Simulation summary

| compound | space group | system | theory | remark | calculated bandgap [eV] | experimental value |
|---|---|---|---|---|---|---|
| alpha-AgGaO2 | - | -3% uniaxial strain along [0001] | B3LYP | - | 2.62 | unstrained AgGaO2 (3-layer polytype, R-3m): band gap 2.5 eV (powder, diffuse reflectance) |
| AmNTe | P4/nmm, tetragonal | - | HSEsol | - | 0.00 | - |
| FrRbBr2 | R-3m, rhombohedral | - | HSE06 hybrid DFT | - | 5.22 | - |
| Zn2Cd3SSe4 | Imm2 | - | optB86b-vdW | - | 0.82 | - |
| Zn2SnGeP4 | I-4, tetragonal | - | G0W0 with spin-orbit coupling | - | 1.91 | - |
| BaTe3 | P-42_1m, tetragonal | - | r2SCANh | - | 1.61 | - |
| Ag3ReBr2Cl6 | C2/m, monoclinic | - | HSE06 hybrid DFT | - | 0.00 | - |
| ZrTaTi2 | Fm-3m, cubic | - | LDA (VWN) | - | 0.00 | - |
| CeHf3O8 | P1, triclinic | - | HSE06 hybrid DFT | - | 3.67 | - |
| CeMoO4Cl | Pc | - | PBE+D3 | - | 0.08 | - |
| ordered Mg0.8Hg0.2S | Cmc2_1, orthorhombic | - | HSE06 hybrid DFT | - | 3.38 | - |
| Pr5Sn3 | P6_3/mcm, hexagonal | - | r2SCAN meta-GGA | 4f levels left out | 0.00 | - |
| C15H9BrCl2O | P-1 | - | HSE06 hybrid DFT | - | 2.89 | - |
| MgPb5ZnTe7 | R3m | - | PBEsol+U | - | 0.57 | - |
| TlPuI4 | C2/m, monoclinic | - | HSE06 hybrid DFT | - | 2.27 | - |
| CsBiBeCl6 | P3 | - | HSE06 hybrid DFT | - | 5.01 | - |